[r2SCAN] VW4Si10 [I4/mmm]: shear modulus G = 195 GPa, E = 453 GPa, negative ratio of transverse to axial strain = 0.16, calculated density = 8.92 g/cm3, modulus of hydrostatic compression = 224 GPa, universal anisotropy index (5G_V/G_R + K_V/K_R − 6) = 0.22
[r²SCAN with HSE06 band edges] Ga₂SrGe₂O₈ [P2₁/c], point defect Mg_Ga, Wyckoff position 4e at (0.43, 0.08, 0.73): 0–0 transition energy for electron capture starting from charge state 0 = 3.13 eV, lattice reorganization energy λ (e⁻ capture, initial q = 0) = 1.29 eV, mean energy of the phonons coupled to electron capture by a center of charge 0 = 59 meV, lower-bound Huang-Rhys factor for capture of an electron by the defect with charge 0 = 21.8, classical energy barrier to non-radiative electron capture by the defect in charge state 0 = 0.65 eV, luminescence peak if a centre of charge 0 captures an electron radiatively = 1.84 eV
[r²SCAN+U] InFe₂Ba₃O₉ [P3̄m1]: number of electrons in occupied 5p states per Ba atom = 5.9, occupied Ba 5p band centre relative to E_F = -10.08 eV, number of electrons in occupied 3d states per Fe atom = 5.6, occupied Fe 3d band centre relative to E_F = -5.66 eV, number of electrons in occupied 5s states per In atom = 0.5, occupied In 5s band centre relative to E_F = -5.76 eV
[r2SCAN] Rh₁₄FeCr [P4/mmm]: local magnetic moment on Cr = 2.63 μ_B
[DD-r²SCANH with spin-orbit coupling] Cd2Si2As3P [C2]: E_g^dir − E_g (DD-r2SCANH) = 0.00 eV
[r²SCAN+D3(BJ)] WNb [Fd3̄m]: formation energy from the elements = -0.1 eV per atom
[r²SCAN with HSE06 band edges] sulvanite NbCu₃S₄ [P4̄3m], point defect Mn_Nb: trap level E_t − E_v (0/-1) = 1.78 eV, trap depth E_c − E_t (0/-1) = 0.85 eV, trap level E_t − E_v (-1/-2) = 2.52 eV, trap depth E_c − E_t (-1/-2) = 0.11 eV
[r²SCAN+rVV10] Tl2CuHgCl5 [Cmc21]: mean Bader charge on thallium atoms = 0.75 e, mean Bader charge on copper atoms = 0.65 e, mean Bader charge on mercury atoms = 0.93 e, mean Bader charge on chlorine atoms = -0.61 e
[r²SCAN + SOC] TiPb₃O₆ [Cmc2₁], electrons: thermopower at 300 K for a doping level of 1e+18 cm⁻³ = -448 μV/K, thermopower at 300 K for a doping level of 1e+19 cm⁻³ = -256 μV/K, thermopower at 300 K for a doping level of 1e+20 cm⁻³ = -101 μV/K, thermopower at 300 K for a doping level of 1e+21 cm⁻³ = -34 μV/K
[HSE06] NbMnO₃ [P1̄]: max. abs. magnetic moment per Mn atom (within atomic spheres) = 4.15 μ_B
[r2SCAN] TaPaK₂O₆ [P4mm]: potassium electric field gradient (V_zz) = -0.83 ×10²¹ V/m², (V_xx − V_yy)/V_zz at the K site = 0.64, K NQCC (absolute value) = 1.20 MHz, highest K NQR frequency = 0.642 MHz, protactinium electric field gradient (V_zz) = 0.74 ×10²¹ V/m², (V_xx − V_yy)/V_zz at the Pa site = 0.00
[r2SCAN] AuLa₆N [R3̄]: calculated band-gap energy = 0.0 eV
[HSE06] A15 PtNb₃ [Pm3̄n], -1% (110) biaxial strain: average volume per atom = 17 Å3/atom; vs lab value: unstrained PtNb3 (Pm-3n): volume 16.96 Å³/atom (diffraction)
[r²SCAN+U] Cr₂NiO₄ [Ima2]: dν/dP of the highest-wavenumber mode = 4.7 cm-1/GPa, mode Grüneisen parameter γ(ω_max) = 1.29, minimum Grüneisen coefficient of vibrational modes with wavenumbers of at least 50 cm-1 = 0.0, bulk modulus = 189 GPa; vs lab value: Cr2NiO4 (I41/amd): bulk modulus 183 GPa (powder, 300 K, synchrotron XRD in helium-loaded diamond-anvil cell)
[r²SCAN+rVV10] Ga5BiP4 [P21]: calculated density = 5.18 g/cm3, energy above the convex hull of competing phases = 53 meV per atom, cohesive energy = 3.55 eV per atom
[r2SCAN] PdSr₈Ge₂ [C2/m]: Sr 4d PDOS at E_F (states/eV/Sr atom) = 0.42, Pd 4d PDOS at E_F (states/eV/Pd atom) = 0.12, Ge 4s PDOS at E_F (states/eV/Ge atom) = 0.008, Ge 4p PDOS at E_F (states/eV/Ge atom) = 0.14